DFT results

We ran r2SCAN on Rh2UO6 (No. 136) and found that its ρ is 8.43 g cm⁻³, its signed distance to the hull of all other phases (positive above) is -43 meV per atom and its cohesive energy is 5.70 eV atom⁻¹.

We ran r2SCAN on LiAl2SbO6 (R3) and found that its modulus of elasticity in shear is 123.4 GPa and its Young's modulus of elasticity is 303 GPa.

When uranyl metaborate (No. 42) is calculated with r²SCAN+rVV10, the computed minimum direct band gap is 2.86 eV.

When V3O5 (P-1) is calculated with r²SCAN+U, the ρ is 4.69 g cm⁻³ and the signed distance to the hull of all other phases (positive above) is -22 meV per atom. In the lab, V3O5 (Magnéli phase, P2/c) shows a density of 4.76 g/cm³.

We ran r2SCAN on V2C (Pbcn) and found that its modulus of elasticity in shear is 125 GPa and its Young's modulus of elasticity is 322 GPa.

We ran HSE06 on ZnAlSbSe (No. 160) and found that its computed bandgap energy is 0.96 eV.

We ran r²SCAN+U on Al2VO4(PO4) (No. 152) and found that its formation energy from the elements is -2.85 eV atom⁻¹.

We ran r²SCAN+U+rVV10 on TlMnCrCl6 (No. 216) and found that its formation energy from the elements is -1.34 eV atom⁻¹.

When hcp Mg (P63/mmc) (+3% biaxial strain in the (0001) plane, other dimensions held) is calculated with r2SCAN (remark: doubtful), the strain energy is 11.91 meV per atom.

We ran PBEsol on Sc2CuAl3 (No. 166) and found that its ρ is 3.86 g cm⁻³ and its DOS(EF) is 0.76 per eV per atom.

When Ac2NiVO6 (No. 12) is calculated with r2SCAN (remark: the magnetic order is undecided), the magnetic moment is 0.30 Bohr magnetons per atom.

When HfSe2Cl2 (No. 12) is calculated with r²SCAN+rVV10, the mean atomic volume is 24.4 Å3/atom.

We ran r²SCAN, from the Fermi surface on TaPt3 (No. 51) and found that its direction-averaged plasma frequency is 2.91 eV.

We ran r2SCAN on ScNi5 (No. 191) and found that its modulus of elasticity in shear is 86 GPa and its Young's modulus of elasticity is 221 GPa.

When LaTiSi3 (No. 194) is calculated with phonons alone in r²SCAN, at 300 K, the r2SCAN electron mean free path at room temperature is 13.5 nm.

When ordered MoAs0.5P0.5 (No. 187) is calculated with r2SCAN (remark: without LO-TO splitting), the maximum zone-center phonon frequency (no LO-TO splitting) is 415 1/cm.

When WS2 with Ta impurities at 10^19.5 cm⁻³, grown at 900 °C under conditions corresponding to 0.75 on a scale from anion-poor (0) to anion-rich (1) is calculated with HSE06 defect energies in mass action, the log₁₀ of the valence-band hole concentration in cm⁻³ is 18.26 and the supersaturation expressed as a chemical potential difference is -0.736 eV.

We ran HSE06 on ZnSi4P4Br2 (No. 166) and found that its computed minimum direct band gap is 2.51 eV.

When RbSbSe2 (No. 166) is calculated with r2SCAN, the mean atomic volume is 31.0 Å3/atom.

We ran r2SCAN on K2ZnOS (No. 69) and found that its mean atomic volume is 24.8 Å3/atom.

We ran r2SCAN on BiAsO3 (P41) and found that its ρ is 7.50 g cm⁻³, its signed distance to the hull of all other phases (positive above) is 33 meV per atom and its cohesive energy is 4.05 eV atom⁻¹.

When a neutral Zr-on-Hf antisite in HfZrC2 (R-3m) (under +1% of biaxial strain in the (0001) plane ({111} on the underlying cubic axes), 32-atom cell, from the pure elements) is calculated with r2SCAN, the formation energy E_f is 0.13 eV.

When Ni4SiP3 (No. 6) (spin-unpolarized) is calculated with r2SCAN, the ρ is 6.03 g cm⁻³, the cohesive energy is 4.60 eV atom⁻¹ and the DOS(EF) is 0.338 per eV per atom.

When ordered Ta0.5Nb0.5SeS2 (No. 11) is calculated with r²SCAN+rVV10, the formation energy from the elements is -0.87 eV atom⁻¹.

When ZrVO3(PO4) (No. 147) is calculated with r2SCAN, the ρ is 2.73 g cm⁻³, the signed distance to the hull of all other phases (positive above) is 2 meV per atom and the cohesive energy is 6.24 eV atom⁻¹.

When Na4MgNi3O8 (No. 166) is calculated with r2SCAN, the ρ is 4.47 g cm⁻³, the signed distance to the hull of all other phases (positive above) is -8 meV per atom, the cohesive energy is 4.27 eV atom⁻¹ and the DOS(EF) is 0.23 per eV per atom.

We ran HSE06 on boron arsenide (No. 187) and found that its computed bandgap energy is 0.91 eV. As measured, BAs (zincblende, F-43m) has a band gap of 1.83 eV (single crystal, UV-Vis transmission).

We ran PBE on galena (PbS) (Fm-3m) (+3.6% biaxial strain in the (001) plane, other dimensions held) and found that its computed bandgap energy is 0.67 eV. Experiment gives unstrained PbS (galena, Fm-3m) a band gap of 0.4 eV.

We ran PBE on Li5Co3H12 (Im-3m) and found that its magnetic moment is 0.00 Bohr magnetons per atom.

We ran r2SCAN on AuCu3-type lanthanum tristannide and found that its phonon-limited resistivity at room temperature along the most conductive direction (r2SCAN) is 26.55 μΩ·cm.

When silicon carbide (No. 187) is calculated with LDA, the mean density of states in a window of roughly ±0.2 eV centred on EF is 0.283 states/eV per atom, the mean Fermi velocity ⟨vF⟩ is 10.80 10⁵ m/s and the energy relative to zinc blende is 1272 meV per atom.

When CaCd3In4 (No. 123) (wavelength: 532, thickness: 10) is calculated with PBE, for the best-conducting or the mean polarisation, the energy of the lowest-lying plasmon mode for the most conducting or the mean polarization is 9.89 eV.